Calculated properties

formula; space group; case; theory; remark; highest phonon wavenumber at q = 0 (without LO–TO splitting) [cm^-1]; lab value
TaNbAsP; Pmm2; -; DFT (r2SCAN); without LO-TO splitting; 384; -
Rb2Li2GeO4; C2/m; -; MACE-MPA-0 (machine-learned potential); without LO-TO splitting; 691; -
CdAu4As2; R-3m; -; PET-OMAD-S (machine-learned potential); without LO-TO splitting; 141; -
Cs2PdH4; P42/mnm; -; r2SCAN+rVV10; without LO-TO splitting; 1868; -
BaP8; P-1; -; DFT (r2SCAN); without LO-TO splitting; 492; -
Au6Sn5; C2/c; -; PET-OMat-S (machine-learned potential); without LO-TO splitting; 146; -
silver tetrathiotungstate; I-42m; +2% uniaxial strain parallel to [100]; rVV10; without LO-TO splitting; 427; -
Zr2TaN3; Immm; -; hybrid DFT (HSE06); without LO-TO splitting; 559; -
5H-BaCrO3; P-3m1; -; SevenNet-0 (machine-learned potential); "not the ground state; without LO-TO splitting"; 569; -
TaNbTi; Imma; -; MACE-MPA-0 (machine-learned potential); without LO-TO splitting; 244; -
KLiTlSb; R3m; -; PET-OMat-S (machine-learned potential); without LO-TO splitting; 316; -
monoclinic barium bismuth oxide; C2/m; (001)-plane biaxial strain: -1%; DFT (PBEsol); without LO-TO splitting; 490; unstrained BaBiO3 (monoclinic distorted perovskite, C2/m): highest zone-centre phonon = 570 cm⁻¹ (Raman scattering)
Hf2PdAl3; R-3m; -; MACE-MPA-0 (machine-learned potential); without LO-TO splitting; 406; -
SrScPO; Pmc21; -; DFT (r2SCAN); without LO-TO splitting; 594; -
hexagonal Pd2Ge; -; (0001)-plane biaxial strain: -1%; DFT (r2SCAN); without LO-TO splitting; 243; -
Zr2Zn3Ga; Pmm2; -; DFT (r2SCAN); without LO-TO splitting; 261; -
Ni4N; Pm-3m; +2.4% biaxial strain in the (001) plane, other dimensions held; CHGNet 0.3.0 (machine-learned potential); without LO-TO splitting; 325; -
ScAgZn2; Fm-3m; -; hybrid DFT (HSE06); without LO-TO splitting; 244; -
ZrV2S; Cmcm; -; hybrid DFT (HSE06); without LO-TO splitting; 448; -
NbSiP; P4/nmm; [001]–[110] shear strain: +3%; DFT (r2SCAN); without LO-TO splitting; 458; -
CaMg2Se3; P-3m1; -; DFT (PBEsol); without LO-TO splitting; 308; -
calcium scandium oxide; Fd-3m; -; PET-MAD-S 1.6 (machine-learned potential); without LO-TO splitting; 632; -
TiTa6W5; Immm; -; EAM (force field); without LO-TO splitting; 263; -
beta-As2Te3; R-3m; +1.6% biaxial strain in the (0001) plane, other dimensions held; rVV10; without LO-TO splitting; 176; unstrained As2Te3 (R-3m): highest zone-centre phonon = 198.3 cm⁻¹ (powder, 295 K, Raman scattering)
BaZn2Al; Cmcm; -; MACE-MPA-0 (machine-learned potential); without LO-TO splitting; 271; -
WNi3Mg2; P4/mmm; -; hybrid DFT (HSE06); without LO-TO splitting; 285; -
HfSn(BO3)2; R-3; -; DFT (r2SCAN); without LO-TO splitting; 1245; -
O1-NiO2; P-3m1; +1.2% shear strain between [1-100] and [0001]; rVV10; "doubtful: it relaxed to a cell whose proportions differ from the given one's by over 8%; without LO-TO splitting"; 617; -
ordered W0.5Mo0.5Pt2; P4/mmm; +2.4% uniaxial strain parallel to [001]; SevenNet-l3i5 (machine-learned potential); without LO-TO splitting; 208; -
Sr3Mn2FeO9; P-3m1; -; r2SCAN+U; without LO-TO splitting; 687; -
SrAl2TeO6; C2/c; -; DFT (r2SCAN); without LO-TO splitting; 860; -
Mg3PtO2(BO3)2; C2/m; -; DFT (r2SCAN); without LO-TO splitting; 1440; -